Simulation summary

| Crystal | Space group | Case | measured | Theory | Remark | Net moment [μB per atom] |
|---|---|---|---|---|---|---|
| InCsSb4 | Pnma, orthorhombic | - | - | r²SCAN+rVV10 | - | 0.00 |
| SnFeSc2C | P4/mmm, tetragonal | - | - | r2SCAN | - | 0.00 |
| InCoMn2 | F-43m, cubic | - | saturation moment per atom = 0.475 μB (polycrystal, 5 K, SQUID) | TASK | not the ground state | 2.26 |
| Mn5Si | C2/m | - | - | r2SCAN | - | 0.09 |
| Sc5TiAu6 | Immm | - | - | r2SCAN | - | 0.19 |
| CoSrSi | P4/nmm, tetragonal | - | - | PBEsol | - | 0.00 |
| VY2O5 | P212121, orthorhombic | - | - | r²SCAN+U | - | 0.12 |
| MnK2Br4 | I4/mmm, tetragonal | on the lattice of Rb2MnBr4 | - | LDA | - | 0.71 |
| La2PtGe2 | I41md | - | - | r2SCAN | - | 0.05 |
| L21 SnMnRu2 | - | - | - | r2SCAN | - | 0.00 |
| B2 MnNi | - | +0.5% biaxial strain in the (001) plane | - | r2SCAN | - | 2.42 |
| NiCuU2P4 | P-4m2, tetragonal | 1 + 1 superlattice | - | HSE06 | - | 0.48 |
| BiCuMn | P4/nmm, tetragonal | - | - | r2SCAN | - | 0.00 |
| IrNi2Co7 | C2/m, monoclinic | - | - | r2SCAN | - | 1.52 |
| Bi2GeS4 | R-3m, rhombohedral | - | - | r²SCAN+D4 | - | 0.00 |
| Ir2CrTiB2 | P-62m, hexagonal | - | Ir2CrTiB2 (phase not stated): saturation moment per atom = 0.0083 μB (2 K, at 5 T) | r2SCAN | - | 0.11 |
| ZrMg7 | Fm-3m, cubic | - | - | r2SCAN | - | 0.15 |
| Y5C3As | Pbam, orthorhombic | - | - | r2SCAN | - | 0.00 |
| CaNaSb | F-43m, cubic | - | - | r²SCANh | - | 0.00 |
| MgMnTi2O6 | R3 | - | - | r²SCAN+U | - | 0.00 |
| CaGeTe2 | R-3m, rhombohedral | - | - | r²SCAN+rVV10 | - | 0.00 |
| Sc2MgZr4 | Cmmm | - | - | r2SCAN | - | 0.11 |
| Ni5Pt3 | R3m, rhombohedral | spins ferromagnetic | - | PBEsol | - | 0.51 |
| Al2Mg2Se4S | P-3m1, trigonal | - | - | vdW-DF3-opt2 | - | 0.00 |
| Ca3Fe3As4O16 | P21/c, monoclinic | - | - | r²SCAN+U | - | 0.00 |
| SnMoVTiS8 | P2/m, monoclinic | - | - | mTASK | - | 0.25 |
| NaNpO(PO4) | C2/c | - | - | r2SCAN | - | 0.38 |
| HfTaMn2 | Fm-3m | - | - | PBEsol | - | 0.09 |
| NpRhLi2O6 | P21/c, monoclinic | - | - | r2SCAN | - | 0.00 |
| Tl2GeO3 | Pnma, orthorhombic | - | - | r2SCAN | - | 0.00 |
| PbVS3 | Cmc21 | - | - | PBEsol | - | 0.19 |
| Fe4Sb12Te | Im-3, cubic | - | - | r2SCAN | - | 0.00 |